Ta9Pt2S6 (space group P-62m, no. 189) by r²SCAN => average volume per atom 18.8 Å3/atom
Al12Mn (space group Im-3, no. 204), +1.5% biaxial strain in the (001) plane by r²SCAN => average volume per atom 16.0 Å3/atom
beta-GaS (space group P63/mmc) by HSE06+D3 => average volume per atom 20.9 Å3/atom; vs experimental value: volume 21.57 Å³/atom (diffraction)
GaPtHfLi (space group F-43m, no. 216) by r²SCAN => average volume per atom 15.3 Å3/atom
Pt4VSi5 (space group P3m1, no. 156), +2.4% biaxial strain in the (0001) plane by PBEsol => average volume per atom 16.5 Å3/atom
Y2Zn6In (space group P-3m1) by PET-MAD-S 1.6 (machine-learned potential) => average volume per atom 18.6 Å3/atom
SnPtPdNi (space group P4/nmm, no. 129) by r²SCAN => average volume per atom 15.1 Å3/atom
AlZr3O (space group Cmcm, no. 63) by PBEsol => average volume per atom 16.8 Å3/atom
ZrTa2Fe3 (space group P4/mmm) by PET-OMat-S (machine-learned potential) => average volume per atom 14.9 Å3/atom
RhSr (space group Pnma, no. 62) by r²SCAN => average volume per atom 27.4 Å3/atom
CdBeGe2P4 (space group I-4, no. 82) by r²SCAN => average volume per atom 19.9 Å3/atom
CrSi2 (space group P6422) by r²SCAN => average volume per atom 11.6 Å3/atom; vs experimental value: volume 12.02 Å³/atom (diffraction)
MnLiNa2As2 (space group Ibam, no. 72) by r²SCAN => average volume per atom 20.7 Å3/atom
Sn3V12Ge (space group Pmmm, no. 47) by r²SCAN => average volume per atom 14.9 Å3/atom
PtLaSbO6 (space group P312, no. 149), +0.8% biaxial strain in the (0001) plane by PBEsol => average volume per atom 13.9 Å3/atom
ZnMg2N2 (space group I4/mmm, no. 139) by r2SCAN+D3(BJ)-ATM => average volume per atom 11.7 Å3/atom
WAl6O12 (space group R-3, no. 148) by SevenNet-0 (machine-learned potential) => average volume per atom 9.3 Å3/atom
Ga4SbAs3 (space group P-43m, no. 215) by r2SCAN+rVV10 => average volume per atom 23.9 Å3/atom
NbBiBa2O6 (space group C2/m, no. 12) by r2SCAN+rVV10 => average volume per atom 15.6 Å3/atom
Ir2ZrY4Si (space group I4/mcm, no. 140) by PBEsol => average volume per atom 22.9 Å3/atom
RuMo4Zr9 (space group P63/mmc, no. 194) by r²SCAN => average volume per atom 20.4 Å3/atom
Ga2Ag2STe3 (space group C2, no. 5), at 3 GPa by HSE06 => average volume per atom 26.8 Å3/atom
LiCsTeBr4Cl2 (space group C2, no. 5), at 2 GPa by PBEsol => average volume per atom 31.3 Å3/atom
PbCdSTe (space group Pmm2, no. 25) by PET-OMAD-S (machine-learned potential) => average volume per atom 29.2 Å3/atom